Computed values

Formula; Space group; System; Functional; Remark; Result; lab value
trigonal In14Ag3Rh12; P-3m1, trigonal; -; r2SCAN meta-GGA; -; formation energy from the elements -0.43 eV per atom; -
MgHf3S6; C2/m; -; r²SCAN+rVV10; -; formation energy from the elements -1.75 eV per atom; -
monoclinic GaAgSeS; Cc, monoclinic; 300 K; r2SCAN meta-GGA; -; "phonon thermal conductivity along the a axis 0.76 W/mK; b-axis lattice thermal conductivity 0.68 W/mK; κ_ph ∥ c 0.80 W/mK"; -
orthorhombic GaAg6Mg5; Immm, orthorhombic; -; PET-MAD-S 1.6 (machine-learned potential); -; K_0 70 GPa; -
tetragonal RhV5Si2; P-4m2, tetragonal; constrained to the V5RhGa2 lattice; HSE06 hybrid DFT; -; calculated band gap 0.00 eV; -
tetragonal TiNdNaO4; P4/nmm, tetragonal; antisite Nd on the Na sublattice; r²SCAN with HSE06 band edges; "further charges may be stable; The perfect crystal gains by a distortion that a defect or a carrier set off in another calculation, so it is probably unstable at 0 K, and these numbers are for the undistorted form"; "number of unpaired non-4f electrons (q = +2) 0.00; number of unpaired non-4f electrons (q = +1) 1"; -
cubic TiN(100)/tetragonal ThOTe(001); -; -; r²SCAN+rVV10; -; "shortest nearest-neighbor distance across the interface 2.96 Å; interface dipole Δ -1.76 eV"; -
a-(Na2O)0.25(SiO2)0.75; -; -; r²SCAN+rVV10; a learned potential made the glass; "average Born dynamical charge of sodium 1.06 e; average Born dynamical charge of oxygen -1.59 e; average Born dynamical charge of silicon 3.01 e"; -
2H-ZnS; -; -; r2SCAN meta-GGA; -; "K/G 2.22; longitudinal speed of sound 5.51 km s⁻¹; v_t 2.92 km s⁻¹; average speed of sound 3.27 km s⁻¹; Debye temp. 361 K; amorphous limit of the lattice thermal conductivity 0.87 W/mK"; "ZnS (F-43m): transverse speed of sound 2.776 km/s (295 K, Voigt-Reuss-Hill average of measured elastic constants); ZnS (sphalerite, F-43m): longitudinal speed of sound 5.38 km/s (isotropic polycrystalline average), Debye temperature 341 K (0 K)"
La3Mg7Tl4; C2/m; (100) surface; r2SCAN meta-GGA; -; surface energy σ 0.90 J/m²; -
cubic Tl2SI6; Fm-3m, cubic; -; r²SCAN+rVV10; -; formation energy from the elements -0.21 eV per atom; -
MgS2O7; P-1; -; evGW0@PBEsol; -; "calculated width of the largest electronic gap close to E_F 9.932 eV; calculated energy of the lowest unoccupied state relative to the highest occupied state 9.932 eV"; -
cubic ZnSe(110) on orthorhombic Sb2S3(100), coincidence cell 2; -; -; r²SCAN+rVV10 with HSE06 band edges; -; "VBM of ZnSe relative to Sb2S3 -0.156 eV; CBM of ZnSe relative to Sb2S3 0.401 eV"; -
cubic IrRhScY; F-43m, cubic; -; r2SCAN meta-GGA; -; mean atomic volume 18.2 Å³ per atom; -
orthorhombic Bi2Te3; Fdd2, orthorhombic; (100) biaxial strain, ε = +2%; HSE12; -; calculated band gap 0.81 eV; unstrained Bi2Te3 (R-3m): band gap 0.14 eV (300 K, optical absorption)
Sr3Rh8B6; Fmmm; -; Meep, on r²SCAN; -; "extinction ratio of the wire-grid polarizer at 365 nm 23.4 dB; optical transmittance of the wire grid at a wavelength of 365 nm 65 %"; -
tetragonal Ti2N2O; I4/mmm, tetragonal; constrained to the Zr2N2O lattice; HSE06 hybrid DFT; -; calculated band gap 1.83 eV; -
amorphous Hf84Al16 oxide; -; -; r²SCAN+rVV10; a learned potential made the glass; "material density 8.780 g cm⁻³; modulus of elasticity in tension 167.908 GPa; average cation CN 6.227; mean nearest-neighbour bond distance 2.075 Å; formation energy per atom -3.665 eV per atom"; -
tetragonal InCuAg; I4mm, tetragonal; -; MS-PBEl; -; mean atomic volume 16.7 Å³ per atom; -
linarite (PbCuSO6H2); -; -; r²SCAN+rVV10; -; "rms displacement u_rms of H along [100] at T = 298 K 0.148 Å; root mean square displacement (RMSD) of H along the crystallographic b axis at 298 K 0.161 Å; H c-axis RMS displacement at 298 K 0.149 Å; rms displacement u_rms of S along [100] at T = 298 K 0.096 Å; root mean square displacement (RMSD) of S along the crystallographic b axis at 298 K 0.102 Å; S c-axis RMS displacement at 298 K 0.100 Å"; -
monoclinic UGa2SrBr8; P2/m, monoclinic; -; r²SCAN+U; -; mean atomic volume 37.4 Å³ per atom; -
orthorhombic Ir3NbMg2; Cmmm, orthorhombic; -; r2SCAN meta-GGA; -; "Nb-site V_zz 0.43 ×10²¹ V/m²; Nb-site field-gradient asymmetry parameter 0.71; magnitude of e²qQ/h at the Nb site 3.31 MHz; Nb NQR frequency ν_NQR (highest line) 0.528 MHz"; -
Sc2Hf2C3; C2/m; -; r2SCAN meta-GGA; -; K_0 153 GPa; -
tetragonal Mn2BaAs2; I4/mmm, tetragonal; geometry: r2SCAN; G0W0 from r²SCAN+U; -; calculated band gap 1.01 eV; band gap 0.86 eV (single crystal, infrared transmission)
cubic UO; Fm-3m, cubic; -; B3LYP; -; mean atomic volume 15.9 Å³ per atom; volume 14.89 Å³/atom (diffraction)
monoclinic BiCsSiS4; P2_1/c, monoclinic; -; r²SCAN+rVV10; -; "calculated E_g (direct) 2.74 eV; calculated band gap with SOC 2.20 eV"; -
rhombohedral HoNaS2; R-3m, rhombohedral; -; r2SCAN meta-GGA; without LO-TO splitting; highest Γ-point phonon frequency 283 cm⁻¹; -
trigonal Ir2PtSi2; P-3m1, trigonal; -; LDA (VWN); -; near-Fermi-level density of states (DOS, window half-width ≈ 0.2 eV) 0.504 states/eV per atom; -
rhombohedral AgCN; R3m, rhombohedral; -; r²SCAN+rVV10; -; formation energy from the elements 0.49 eV per atom; formation enthalpy 146 kJ/mol, or 0.5044 eV/atom (298 K)
Ru2RhGe3; P212121; (310) surface; r2SCAN meta-GGA; -; surface energy σ 1.45 J/m²; -
monoclinic W2S3; P2_1/m, monoclinic; -; r2SCAN meta-GGA; -; near-Fermi-level density of states (DOS, window half-width ≈ 0.4 eV) 0.332 states/eV per atom; -
trigonal K2PtC6N6; P-31m, trigonal; holes; HSE06 + spin-orbit coupling; The holes are so heavy that they may hop rather than move in bands, which the calculation assumes; "Seebeck coefficient α for a doping density of 1e+18/cm³ at 600 K 758 μV K⁻¹; Seebeck coefficient α for a doping density of 1e+19/cm³ at 600 K 560 μV K⁻¹; Seebeck coefficient α for a doping density of 1e+20/cm³ at 600 K 360 μV K⁻¹; Seebeck coefficient α for a doping density of 1e+21/cm³ at 600 K 151 μV K⁻¹"; -